Calculated properties

Crystal; Symmetry; System; Theory; Result; experiment
Pt3Ga; P4/mbm; -; r²SCAN; "energy above the convex hull 0.0 meV per atom; cohesive energy per atom 5.45 eV per atom; DOS(E_F) 0.54 per eV per atom; bare linear specific-heat coefficient γ_b 5.08 mJ/(mol K²); density 18.17 g/cc; ΔE_f with SOC -0.448 eV per atom"; Pt3Ga (Pm-3m): formation enthalpy -165 kJ/mol (powder, direct synthesis calorimetry at 1373 K)
Y4N3; Pm-3m, #221; -; r²SCAN; "energy above the convex hull 94 meV per atom; cohesive energy per atom 5.99 eV per atom; DOS(E_F) 0.36 per eV per atom; bare linear specific-heat coefficient γ_b 5.95 mJ/(mol K²); density 5.62 g/cc"; -
CdLiPO4; Pna21, #33; -; r²SCAN; "C_V,m at 50 K 21.7 J/(mol K); C_V,m at 100 K 54.6 J/(mol K); C_V,m at 200 K 97.3 J/(mol K); C_V,m at 298 K 121.8 J/(mol K); C_V,m at 600 K 154.7 J/(mol K); C_V,m at 1000 K 166.6 J/(mol K)"; -
AlCo2Zr2(100) surface; Immm, #71; 6.0 Å film; PBEsol+DMFT; coefficient of the T-linear term in the electronic heat capacity 13.945 mJ/(mol K²); -
Cr; Im-3m; -; PET-OMAD-S (machine-learned potential); "mean linear thermal expansivity at room temperature 8.617 ppm/K; mode-averaged Grüneisen parameter at room temperature 1.925; constant-pressure heat capacity at room temperature 22.49 J/(mol K); third-law entropy at 298.15 K 23.02 J/(mol K)"; linear thermal expansion coefficient 6.5 10⁻⁶/K (bcc), Grüneisen parameter 1.3 (from cV/beta extrapolated to 0 K), heat capacity 23.9 J/(mol K) (at STP), standard entropy 23.77 J/(mol K)
Rh2Ti3Zr; P4mm, #99; -; r²SCAN; "energy above the convex hull 49 meV per atom; cohesive energy per atom 5.72 eV per atom; DOS(E_F) 0.51 per eV per atom; bare linear specific-heat coefficient γ_b 7.26 mJ/(mol K²); density 7.51 g/cc"; -
Hg2CdS3; Cc; -; r²SCAN+rVV10; "C_V,m at 50 K 62.4 J/(mol K); C_V,m at 100 K 96.6 J/(mol K); C_V,m at 200 K 130.2 J/(mol K); C_V,m at 298 K 139.8 J/(mol K); C_V,m at 600 K 147.0 J/(mol K); C_V,m at 1000 K 148.8 J/(mol K)"; -
CaCrO5As; C2/c, #15; -; r²SCAN+U; "C_V,m at 50 K 17.6 J/(mol K); C_V,m at 100 K 56.8 J/(mol K); C_V,m at 200 K 114.4 J/(mol K); C_V,m at 298 K 145.6 J/(mol K); C_V,m at 600 K 181.6 J/(mol K); C_V,m at 1000 K 192.8 J/(mol K)"; -